First-principles data

compound; symmetry; measured; functional; magnetic moment [μ_B/atom]
Hf3AlC; Cmcm, #63; -; r²SCAN; 0.0
Na3SiTe3; P21/c, #14; -; r2SCAN+rVV10; 0.0
hexagonal BaFeO3; -; BaFeO3 (cubic perovskite, Pm-3m): saturation moment per atom = 0.7 μB (powder, in a saturating field, magnetisation); r2SCAN+U; 0.0
Cs9In5Si7O26; R3, #146; -; r2SCANh; 0.0
Mn3Pd5; Cmmm, #65; -; r²SCAN; 0.5
MnSbTe3; Pnma, #62; -; r2SCAN+rVV10; 0.8
CaZrPd2; P4/mmm, #123; -; r²SCAN; 0.0
Sc2InN; P63/mmc; -; rev-vdW-DF2; 0.0
monoclinic silver monoxide; -; -; r2SCANh; 0.0
Ti5Al3N; P63/mcm; -; r²SCAN; 0.0
U2Mo3Si4; P21/c, #14; -; r²SCAN; 0.5
Y2MnAl3; R-3m, #166; -; r²SCAN; 0.6